[r²SCAN] monoclinic Mn2Se4Ti (010) surface [#8], 5.2-Å-thick slab: max. atomic spin moment ms = 4.357 μ_B
[PBEsol] rhombohedral FeHfLiO6Ti [#146]: max. atomic spin moment ms = 3.933 μ_B
[HSE06] TiNi7 [Fm-3m], Hf substituting for Ti, 1 in 4: max. atomic spin moment ms = 1.263 μ_B
[r²SCAN] monoclinic MnO6Sr2W [#14], biaxially strained by +2.4% in the (100) plane (remark: not the ground state): max. atomic spin moment ms = 4.356 μ_B, strain energy per atom = 10.89 meV atom⁻¹, average in-plane stress (tensile positive) = 5.538 GPa [experimental value: unstrained MnO6Sr2W (P21/c): ordered moment 4.54 μB (for Mn, 2.4 K, neutron powder diffraction)]
[PBE0] orthorhombic Br2Cr2OS [#59], at 0.5 GPa: max. atomic spin moment ms = 2.788 μ_B
[PBEsol] hexagonal GaU [#187] (remark: doubtful): max. atomic spin moment ms = 0.384 μ_B
[MS-PBEl] monoclinic Ca2O6RuSb [#12], at the lattice parameters of Ca2RuBiO6: max. atomic spin moment ms = 0.824 μ_B
[HSE06] orthorhombic Mg2MnSe3 [#44], at 2 GPa: max. atomic spin moment ms = 4.455 μ_B
[HISS] Mg2MnPN4 [Fmm2]: max. atomic spin moment ms = 3.627 μ_B
[HSE06] perovskite O3RbU: max. atomic spin moment ms = 0.879 μ_B [experimental value: ordered moment 0.2 μB (for U, roughly, at a low temperature, by neutron diffraction, on a powder)]
[PBEsol] monoclinic AgCrSrTe3 (010) surface [#11], 6.3-Å-thick slab: max. atomic spin moment ms = 3.197 μ_B
[HSE06+D3(BJ)] Ti2VSSe5 [P3m1], +4.5% shear strain between [11-20] and [1-100]: max. atomic spin moment ms = 1.482 μ_B
[TASK] wolframite-type MoNiO4 (remark: not the ground state): max. atomic spin moment ms = 1.668 μ_B [experimental value: MoNiO4 (C2/m): ordered moment 1.62 μB (for Ni, 1.5 K, neutron powder diffraction)]
[r²SCAN] monoclinic Fe2K6O5 [#8], -0.8% strain applied along the [001] axis: max. atomic spin moment ms = 3.447 μ_B, strain energy per atom = 0.201 meV atom⁻¹, σ_uniaxial (tensile > 0) = -0.272 GPa
[PBEsol] monoclinic La2MoO6 [#14], neutral point defect Mo_{La}, 36 atoms per supercell (remark: doubtful: two programs disagree under PBEsol): max. atomic spin moment ms = 1.301 μ_B
[vdW-DF2] tetragonal CrPt5 [#123], biaxially strained by +1% in the (001) plane (remark: doubtful): max. atomic spin moment ms = 2.278 μ_B, strain energy per atom = 3.515 meV atom⁻¹, average in-plane stress (tensile positive) = -0.906 GPa